According to HSE06, Zr3GeO8 (space group I-42m) (at 1.5 GPa) has a cell volume per atom of 11 Å³ per atom. When Zr3GeO8 (I-42m) at ambient pressure is measured, the volume is 10.91 Å³/atom (diffraction).

According to HSE12+SOC, orthorhombic Au2Cu3NiBi2 (space group Amm2, No. 38) has a cell volume per atom of 17 Å³ per atom.

According to PBEsol, trigonal Zr2Ni4ZnAl (space group P-3m1, No. 164) has a cell volume per atom of 14 Å³ per atom.

According to PBEsol, tetragonal Cs2MoBr5I (space group I4mm, No. 107) ((001) biaxial strain, ε = -0.75%) has a cell volume per atom of 34 Å³ per atom.

According to r2SCAN, tetragonal Zn2GeSe4 (space group I-42m, No. 121) has a cell volume per atom of 25 Å³ per atom.

At the r2SCAN level, trigonal LaTiRuO6 (space group P312, No. 149) shows a cell volume per atom of 13 Å³ per atom.

At the r2SCAN level, orthorhombic K2LiAsO4 (space group Pbca, No. 61) shows a cell volume per atom of 17 Å³ per atom.

According to r²SCAN+rVV10, tetragonal CsNaO (space group P4/nmm, No. 129) has a cell volume per atom of 20 Å³ per atom.

According to r²SCAN+rVV10, GeAs2Te4 (space group R-3m) (-1% biaxial strain in the (0001) plane) has a cell volume per atom of 28 Å³ per atom.

At the r2SCAN level, hexagonal Hf3Zr3IrSb2 (space group P-62m, No. 189) shows a cell volume per atom of 22 Å³ per atom.

At the r²SCAN+rVV10 level, YPu2I6 (space group C2/m) shows a cell volume per atom of 38 Å³ per atom.

According to r²SCAN+rVV10, monoclinic LiSO3F (space group C2/m, No. 12) has a cell volume per atom of 12 Å³ per atom. Measurements on it find a volume of 13.50 Å³/atom (diffraction).

At the r²SCAN+rVV10 level, Cu2HgBr4 (space group I-42m) shows a cell volume per atom of 26 Å³ per atom.

According to PET-OMAD-S (machine-learned potential), tetragonal Ag2CuAuGa8 (space group I4/mmm, No. 139) has a cell volume per atom of 18 Å³ per atom.

At the HSE06+D3(BJ) level, orthorhombic LaIBr2 (space group Cmc2_1, No. 36) (-1% [100] uniaxial strain) shows a cell volume per atom of 32 Å³ per atom.

At the r²SCAN+rVV10 level, hexagonal Y5Sb3 (space group P6_3/mcm, No. 193) shows a cell volume per atom of 27 Å³ per atom.